Bi2Si3O9 (#176) / r2SCAN shifted to the HSE06 gap / long-wavelength limit of the optical refractive index n∞: 1.83 / high-frequency dielectric constant: 3.34 / n at 589 nm: 1.86 / Δn (long-wavelength limit): 0.035 / Δn at 589 nm: 0.039 / V-number: 40
Rb2Na2SiO4 (#61) / r²SCAN / formation energy relative to the convex hull: 0.0 meV/atom / cohesive energy: 4.41 eV/atom / ρ: 3.46 g/cc
CuNi3S8 (R-3) / r²SCAN / worst-axis ρ0λ: 39.1 ×10⁻¹⁶ Ω m² / transport spin polarization Pt: 38 %
interface of β-AlGaO3 with β-Ga1.5Al0.5O3 (substrate: β-AlGaO3(001)) / a dielectric-dependent hybrid with spin–orbit coupling / conduction band offset (β-Ga1.5Al0.5O3 relative to β-AlGaO3): -0.532 eV / calculated Eg(β-AlGaO3): 6.349 eV / calculated Eg(β-Ga1.5Al0.5O3): 5.659 eV
Ga3BN4 (#8), mobile electrons / r2SCAN with spin–orbit coupling / Seebeck coefficient at room temperature and a carrier concentration of 1e+18 cm⁻³: -328 uV/K / Seebeck coefficient at room temperature and a carrier concentration of 1e+19 cm⁻³: -147 uV/K / Seebeck coefficient at room temperature and a carrier concentration of 1e+20 cm⁻³: -41 uV/K
Hf5AgSn3 (P63/mcm) / r2SCAN+rVV10 / average DOS within approximately ±0.4 eV of the Fermi level: 0.638 states/eV per atom
Ba2Ag(BO3)2 (C2/m) / r²SCAN / bulk modulus B0: 68 GPa
LuHAt2 (#194) / HSE06+D3 / calculated minimum direct band gap: 3.620 eV
Sr2La2In3 (#166) / r²SCAN (remark: metallic, and in good metals electrons carry most of the heat) / K/μ: 2.76 / speed of sound (longitudinal): 2.99 km s⁻¹ / transverse wave speed cT: 1.48 km s⁻¹ / average sound velocity: 1.66 km s⁻¹ / Debye characteristic temperature: 150 K / κph,min: 0.30 W/(m·K)
ZrZnGe2 (#129) / r²SCAN / imaginary dielectric function ε2 (interband only) at 3 eV: 20 / imaginary dielectric function ε2 (interband only) at 5 eV: 14
Co2B (#140), +2.4% biaxial strain parallel to (001), zero out-of-plane strain / GGA-PBEsol / net spin moment: 0.7 μ_B/atom; vs experimental value: unstrained Co2B (I4/mcm): saturation moment per atom = 0.5222 μB (single crystal, easy-axis spontaneous magnetization from Arrott-Belov plots)
Ca2PdAuN (#123) / r²SCAN / principal component of the electric field gradient at the calcium site: -6.50 ×10²¹ V/m² / calcium electric field gradient (EFG) asymmetry parameter: 0.17 / magnitude of CQ(Ca): 6.42 MHz / highest Ca NQR frequency: 1.37 MHz / principal component of the electric field gradient at the nitrogen site: 2.56 ×10²¹ V/m² / nitrogen electric field gradient (EFG) asymmetry parameter: 0.00
Y2Ni3PtGa2 (#156) / r²SCAN / mean Bader atomic volume of yttrium: 15.1 Å³ / mean Bader atomic volume of nickel: 16.3 Å³ / mean Bader atomic volume of platinum: 24.4 Å³ / mean Bader atomic volume of gallium: 16.2 Å³
Ni3Pd (I4/mmm) / r²SCAN / mean formation energy of a set of vacancies: 1.24 eV
rutile PtO2 / r²SCAN / nearest-neighbour bond length d(Pt–O): 1.98 Å
RbCu2ZrCl8 (P-1) / HSE / calculated direct gap Eg^dir: 1.06 eV
WO3 (#14) / r²SCAN / single-crystal elastic constant C44: 71.7 GPa / single-crystal elastic constant C55: 65.5 GPa / single-crystal elastic constant C66: 56.6 GPa / single-crystal elastic constant C15: 2.7 GPa / single-crystal elastic constant C25: 5.2 GPa / single-crystal elastic constant C35: -7.4 GPa
Fe2Cd (#227), u: 6.6, double counting: fixed, bands: pbesol, kelvin: 600 / PBEsol+DMFT at 600 K with U = 6.6 eV and a fixed double counting / percentage of magnetic-ion-derived states at the poorer edge of the DMFT gap Eg, reported as 0 if Eg is zero or set by a wide band: 0.00 %
La4V5Si4O22 (#2) / r2SCAN+U / single-crystal elastic constant C45: 0.8 GPa / single-crystal elastic constant C46: -3.1 GPa / single-crystal elastic constant C56: 3.1 GPa
NiAuSe2 (#11) / r²SCAN / net spin moment: 0.0 μ_B/atom
CaScPt2Zn2 (#164) / r²SCAN / dip position in the reflection spectrum: 490 nm / dip reflectance: 44 %
HfMnIn5 (#123) / r²SCAN / worst-axis ρ0λ: 26.7 ×10⁻¹⁶ Ω m²
film of Pm-3m BaZrO3(100) on Pm-3m UO3(100) / r2SCAN+rVV10 / ideal work of separation: 1.52 J m⁻² / shortest interfacial contact distance: 2.18 Å / interface dipole Δ: -3.62 eV
Ba2Cu2VF12 (#2) / r2SCAN+U / density of states effective mass for electrons: 29 m_e / effective conduction band density of states (300 K): 3.9e+21 cm^-3 / gap to the next-higher conduction band in the same spin channel: 0.05 eV / hole mass: 28 m_e / DOS effective mass m*_DOS (holes): 19 m_e / hole effective density of states (Nv) at room temperature: 2e+21 cm^-3
YGeF7 (P21/c) / r²SCAN / energy separation between the two highest valence bands: 0.00 eV
CoMn3O8 (#186) / HSE / calculated direct gap Eg^dir: 2.39 eV
ordered Fe3Ga0.5Al0.5 (100) surface (#123), terminated by 4 Fe over Fe2GaAl and, on the other side, terminated by Fe2GaAl over 4 Fe / r²SCAN / averaged surface energy E_surf: 2.28 J m⁻² / mean direction-averaged surface stress (tensile positive): 2.1 N/m
Ca3NiGa3Si2 (#189) / r²SCAN / L* (CIELAB colour): 81 / a* (CIELAB colour): -3 / CIE 1976 b* coordinate: 7 / C*ab: 8
KAuPSe3 (#12), +2.4% [100] uniaxial strain / GGA-PBEsol / strain energy: 0.974 meV/atom / axial stress under uniaxial loading (tensile positive): 0.525 GPa
In3GaSe3S (#160), shear strain of +4.5% between the [1-100] and [0001] directions / HSE06+D3(BJ) / wavenumber of the lowest-lying optical phonon at the Brillouin zone centre (negative if imaginary): 11.74 cm^-1
CS14 (#166), at a pressure of 6 GPa / r2SCAN+D3(BJ) / wavenumber of the lowest-lying optical phonon at the Brillouin zone centre (negative if imaginary): 36.54 cm^-1
Mg6Pd2Ga (#71) / r²SCAN / imaginary dielectric function ε2 (interband only) at 0.5 eV: 142 / imaginary dielectric function ε2 (interband only) at 0.75 eV: 81 / imaginary dielectric function ε2 (interband only) at 1 eV: 50 / imaginary dielectric function ε2 (interband only) at 1.25 eV: 36 / imaginary dielectric function ε2 (interband only) at 1.5 eV: 27 / imaginary dielectric function ε2 (interband only) at 2 eV: 14